DFT results

Ba2LaO6W in C2/m was studied in r²SCAN+U, where its AFM ordering temperature (TN) equals 26 K, its magnetic ordering temperature in the mean-field approximation equals 63 K, its Weiss constant θ equals -64 K, its magnon bandwidth equals 33 meV and its maximum magnon velocity equals 23 km/s.

Within DFT-r2SCAN, Na on Mg's site next to Sc on Mg's site in MgO in Fm-3m (remark: at or just beyond a band edge in HSE06) is found to have an acceptor ionization energy (0/-) of 5.95 eV.

HgSnTe4Tl2 in I-42m was studied in r²SCAN+rVV10, where its enthalpy of formation equals -0.29 eV atom⁻¹.

BaPtCd2 in Cmcm was studied in DFT-r2SCAN, where its elastic stiffness constant C44 equals 18.7 GPa, its elastic stiffness constant C55 equals 34.5 GPa and its elastic stiffness constant C66 equals 24.3 GPa.

Within r²SCAN with HSE06 band edges, the Ba vacancy (V(Ba)) in Ba5O6Sr in C2/m (site 4g at 0 0.34 0) (remark: further charges may be stable) is found to have a zero-phonon transition energy for electron capture by the q = -1 defect of 2.78 eV.

Within DFT-PBEsol, HfMoN4Ti2 in P3m1 is found to have an elastic stiffness coefficient c33 of 561.9 GPa, an elastic stiffness coefficient c44 of 91.93 GPa, a ν_VRH of 0.302, a longitudinal wave speed cL in a polycrystal of 7.381 km/s, a vt (polycrystal) of 3.934 km/s and a Debye temperature from elastic constants of 608.6 K.

As measured, Tl (P63/mmc) has a volume of 28.04 Å³/atom (5 K, diffraction). Within AM05, Tl (elemental thallium) in P63/mmc is found to have a volume per atom of 29.0 Å³/atom.

Within r²SCAN+rVV10 with HSE06 band edges, CdSe(110) [F-43m]/InGaAs2(100) [P-4m2] [zincblende (110)] is found to have a valence band discontinuity ΔEv (positive if higher in CdSe) of -0.950 eV and a conduction band discontinuity ΔEc (positive if higher in CdSe) of -0.119 eV.

Experiment gives RbTiO(PO4) (Pna21) an optical gap of 3.44 eV (along a, polarized transmission). KTP-type RTP was studied in BLYP, where its theoretical direct band gap equals 3.00 eV.

Within DFT-r2SCAN, B2NZr2 in R-3m is found to have a bulk resistivity at room temperature of 12.6 μΩ·cm.

AgInOS in P21/c was studied in DFT-HSE06, where its electron effective mass equals 0.32 m₀.

Ca2Au4GaAl3 in P-4m2 was studied in DFT-r2SCAN, where its modulus of elasticity in shear equals 27.1 GPa, its Young's modulus equals 73.7 GPa, its Poisson's coefficient ν equals 0.36, its density equals 8.40 g/cm3, its K equals 87.4 GPa and its universal anisotropy index A^U equals 0.27.

In the lab, Zr on ZrO2 shows a Schottky barrier for electrons of 1.8 eV (passive or anodic film on its parent metal, in electrolyte, internal photoemission). Within r²SCAN+rVV10 with HSE06 band edges, P63/mmc Zr(10-10) on P42/nmc ZrO2(001) (remark: this method failed a lab check: a barrier's change between two metals on one substrate) is found to have an n-type Schottky barrier of 0.961 eV and a p-type Schottky barrier of 4.73 eV.

Within DFT-r2SCAN, Ca2Pt2Zn3 in C2/m is found to have an elastic stiffness constant C11 of 82.8 GPa, an elastic stiffness constant C12 of 47.0 GPa, an elastic stiffness constant C13 of 39.8 GPa, an elastic stiffness constant C22 of 140 GPa, an elastic stiffness constant C23 of 87.7 GPa and an elastic stiffness constant C33 of 99.7 GPa.

RaCm2F8 in C2/m was studied in DFT-r2SCAN, where its energy above the convex hull equals 8 meV/atom, its crystal binding energy relative to isolated atoms equals 5.69 eV atom⁻¹, its density equals 8.40 g/cm3, its total magnetic moment equals 0.00 μB per formula unit and its energy of formation including the spin-orbit interaction equals -4.207 eV atom⁻¹.

LiO5SiTa in C2/c was studied in DFT-r2SCAN, where its mean Bader basin volume V_Bader of Li equals 3.4 Å^3, its mean Bader basin volume V_Bader of Ta equals 8.8 Å^3, its mean Bader basin volume V_Bader of Si equals 2.8 Å^3 and its mean Bader basin volume V_Bader of O equals 16.1 Å^3.

Within QSGW, AuLaO2 in R-3m is found to have a theoretical bandgap of 4.77 eV.

Within r²SCAN+rVV10, the (100) surface of Ba2HfTe2S2 in I4/mmm (ending in Ba2HfTe2S2 over Ba2HfTe2S2) is found to have a vertical relaxation of surface tellurium (negative towards the centre of the slab) of 0.10 Å, a vertical relaxation of surface barium (negative towards the centre of the slab) of -0.28 Å, a vertical relaxation of surface hafnium (negative towards the centre of the slab) of -0.14 Å and a vertical relaxation of surface sulfur (negative towards the centre of the slab) of 0.07 Å.

Within DFT-r2SCAN, Hf3Se2 in I4/mmm is found to have a bulk modulus of 53 GPa.

Within DFT-r2SCAN, Ir2O6Sc in P-31m is found to have an enthalpy of formation of -1.60 eV atom⁻¹.

PdSi2Sr2 in C2/m was studied in DFT-r2SCAN, where its volume-normalized absorption cross section of a small nanosphere in water (400–700 nm) equals 23 μm²/μm³ and its volume-normalized absorption cross section of a small nanosphere in water (700–1350 nm) equals 7.9 μm²/μm³.

Within r²SCAN+rVV10, LaYBi2 in R-3m is found to have a principal component of the electric field gradient at the lanthanum site of 0.61 ×10²¹ V/m², a La quadrupolar asymmetry parameter ηQ of 0.00, an absolute value of the nuclear quadrupole coupling constant of lanthanum of 3.03 MHz, a highest La NQR frequency of 0.649 MHz, a principal component of the electric field gradient at the yttrium site of -0.20 ×10²¹ V/m² and an Y quadrupolar asymmetry parameter ηQ of 0.00.

Within DFT-HSE06, NbO4S3Sm3 in Pna21 (remark: 4f levels left out) is found to have a theoretical direct band gap of 3.51 eV.

CaFe2O6Y in Pmn21 was studied in r²SCAN+U, where its bulk modulus equals 168 GPa.

BiNi2Pd9 in P4/mmm was studied in DFT-r2SCAN, where its average net Bader charge per Ni atom equals 0.36 e, its average net Bader charge per Pd atom equals -0.16 e and its average net Bader charge per Bi atom equals 0.70 e.

Within DFT-r2SCAN, Ag4Al2Zn5 in P2/m is found to have a width of the photon-energy range with hyperbolic dispersion of 0.00 eV and a mean imaginary part of the interband dielectric function from 800 to 2500 nm of 62.

C on O's site next to F on O's site in alpha-quartz SiO2 in P3221 was studied in PBE0 (remark: C_O–F_O(0) has rearranged away from the named sites), where its pair binding energy (positive = bound) for (C(O)-F(O))^× formed from C(O)′ + F(O)^• equals 4.23 eV.

Within r²SCAN+SOC, AgBiCu in C2/m is found to have a volume per atom of 21.8 Å³/atom.

As measured, C (diamond, Fd-3m) has a smallest direct gap of 7.02 eV (single crystal, 295 K, type IIb, optical). Within HSE06@PBE, M-carbon (C) is found to have a theoretical direct gap Eg,dir of 5.633 eV.

Within DFT-r2SCAN, the (101) surface of CoPd5Si2 in P-1 is found to have a surface energy of 1.55 J m-2.

La3RuSb in Pnma was studied in r²SCAN+rVV10, where its absolute value of the nuclear quadrupole coupling constant of antimony equals 17.5 MHz and its highest Sb NQR frequency equals 5.10 MHz.

Within DFT-HSE06, ordered Cd0.6Hg0.4Se0.4Te0.6 in R3m is found to have a theoretical bandgap of 0.45 eV.